DFT results

As2 Na1 Sn2 (R-3m, #166), at 1 GPa; GGA-PBEsol; lattice constant a: 3.981 Å; lattice constant c: 27.13 Å; density: 5.488 g/cm³; mean distance to the nearest neighbour: 2.747 Å; shortest distance from Na to its first shell of neighbours: 3.033 Å; longest distance from Na to its first shell of neighbours: 3.033 Å; vs experimental value: As2 Na1 Sn2 (trigonal layered, SnAs bilayers, R-3m) at ambient pressure: a = 4.004, c = 27.594 Å (hexagonal setting, powder XRD)
O2 Pt1 (Pnnm, #58), temperature: 300, grain: 20, mass of: Pt, mass: 73.0; Boltzmann equation in r2SCAN, with Pt's mass set to 73; mean lattice thermal conductivity at 300 K by the Boltzmann equation in r2SCAN, with one element's mass changed: 106.45 W/(m K); lattice thermal conductivity in its best direction at 300 K by the Boltzmann equation in r2SCAN, with one element's mass changed: 233.77 W/(m K); lattice thermal conductivity in its worst direction at 300 K by the Boltzmann equation in r2SCAN, with one element's mass changed: 27.18 W/(m K); ratio of the best direction's lattice thermal conductivity to the worst's at 300 K by the Boltzmann equation in r2SCAN, with one element's mass changed: 8.60; mean lattice thermal conductivity with one isotope of each element at 300 K by the Boltzmann equation in r2SCAN, with one element's mass changed: 107.99 W/(m K); mean width of the phonons, as a share of their frequency, at 300 K by the Boltzmann equation in r2SCAN, with one element's mass changed: 0.2 %
HfNbC2 (P-6m2), (11-20) surface, 9.6 Å film; r²SCAN; surface energy: 3.52 J/m2
C1 N2 Zr3 (I4/mmm, #139); WC (remark: doubtful: it includes the strain energy of another functional's geometry); formation energy: -1.65 eV/atom
orthorhombic SiS2 (Ibam, #72), +3.6% uniaxial strain along [100], other dimensions held; PBEsol+D3; calculated smallest direct gap: 2.779 eV
In2 S4 Zn1 (I4_1/amd, #141); GGA-PBEsol; lattice constant a: 7.488 Å; lattice constant c: 10.58 Å
As1 Rh1 (Pnma, #62); r2SCAN, for the best-conducting or the mean polarisation; energy of the lowest plasmon for the best-conducting or the mean polarisation: 21.60 eV
Ga1 S1 (P6_3mc, #186), free-standing 2D crystal, 1 layer; LDA; cleavage energy: 0.17 J/m2
Hf1 O6 Sr2 Zr1 (P2_1/c, #14); r²SCAN; density: 6.52 g/cm³; energy above competing phases: 0 meV/atom; cohesive energy: 6.89 eV/atom
GeBrCl (Pc); optB86b-vdW; formation energy: -0.74 eV/atom
B4 Ga2 O24 P6 (P-4, #81); r²SCAN; density: 2.99 g/cm³; energy above competing phases: 20 meV/atom; cohesive energy: 5.71 eV/atom
Br2 Nb1 S2 (C2/m, #12); r2SCAN+rVV10; density: 4.33 g/cm³; energy above competing phases: -52 meV/atom; cohesive energy: 4.19 eV/atom
Be4 Se1 Te3 (P-43m, #215); GGA-PBEsol; volume: 20.8 Å³/atom
Cl2 O6 V2 Zr1 (P-3m1, #164); r²SCAN; density: 3.01 g/cm³; energy above competing phases: -19 meV/atom; cohesive energy: 5.77 eV/atom
Br1 Cl2 K1 Sc1 (Cmcm, #63); r2SCAN+rVV10; width of the clear window above the lowest plasmon: 3.78 eV; width of the hyperbolic range of photon energy: 1.42 eV; chroma C*: 14; lightness L*: 32; redness a*: 13; yellowness b*: 4
S2 Se2 Tl2 Zn1 (C2, #5); vdW-DF-cx; formation energy: -0.28 eV/atom